compound	space group	system	theory	remark	maximum zone-center phonon frequency (no LO-TO splitting) [cm-1]	measured
skutterudite CoAs₃	-	-	r2SCAN0	without LO-TO splitting	343	-
La-Lu-Ga compound LaLu₂Ga₂	I4/mmm	-	HSE	without LO-TO splitting	215	-
KNa₃WO₅ (potassium sodium tungsten oxide)	C2/m	-	r²SCAN	without LO-TO splitting	845	-
UTi2	Fd-3m	-	SevenNet-0 (machine-learned potential)	without LO-TO splitting	212	-
Ba₂AgTaO₆ (barium silver tantalum oxide)	Fm3̄m	-	r²SCAN	without LO-TO splitting	772	-
Zr₄Pt₂N (zirconium platinum nitride)	Fd3̄m	-	r²SCAN	without LO-TO splitting	474	-
CuPt-ordered In2AsP	R3m	-	r2SCAN+rVV10	without LO-TO splitting	309	-
MgV2O4	I41/a	-	r2SCAN+U	without LO-TO splitting	675	-
Nb3Sb	Pm-3n	at 4 GPa	PET-OMAD-S (machine-learned potential)	without LO-TO splitting	246	Nb3Sb (Pm-3n) at ambient pressure: highest zone-centre phonon = 257 cm⁻¹ (single crystal, 283 K, Raman scattering)
Pd-Cd compound Pd₂Cd	C2/m	-	GGA-PBEsol	without LO-TO splitting	204	-
As₂S₃	Pnma	-	LDA	without LO-TO splitting	379	-
BiSbO₄	I4₁/a	lattice fixed to that of BiVO₄	GGA-PBEsol	without LO-TO splitting	731	unstrained BiSbO4 (C2/c): highest zone-centre phonon = 783 cm⁻¹ (powder, Raman)
Mg2Co10As3P	C2	-	MACE-MPA-0 (machine-learned potential)	without LO-TO splitting	372	-
CdZn2SeTe2	P2	+2.4% uniaxial strain along [010], other dimensions held	GGA-PBEsol	without LO-TO splitting	190	-
Ba-Mn-Sn compound BaMn₂Sn₂	I4/mmm	-	r²SCAN	without LO-TO splitting	189	-
BaZnSe₂O₆	P2₁/c	-	r²SCAN	without LO-TO splitting	862	-
Sn2PbSi5	Cmm2	-	GFN1-xTB (tight binding)	without LO-TO splitting	438	-
W-Rh-Al compound WRh₂Al	P4/mmm	-	r²SCAN	without LO-TO splitting	349	-
MgNi₂O₄ (magnesium nickel oxide)	I4₁/a	-	r2SCAN+U	without LO-TO splitting	672	-
Sc2SiTe	R-3m	+1% biaxial strain in the (10-10) plane	GGA-PBEsol	without LO-TO splitting	321	-
Ta₃C₂As	P6₃/mmc	-	PET-OMat-S (machine-learned potential)	without LO-TO splitting	611	-
Na2Li2CaP2	R-3m	on the lattice of Na2Li2SrP2	HSE	without LO-TO splitting	386	-
YFeB	P4/nmm	-	LDA	doubtful; without LO-TO splitting	612	-
W2NCl8	P-1	-	r2SCAN+U+rVV10	without LO-TO splitting	687	-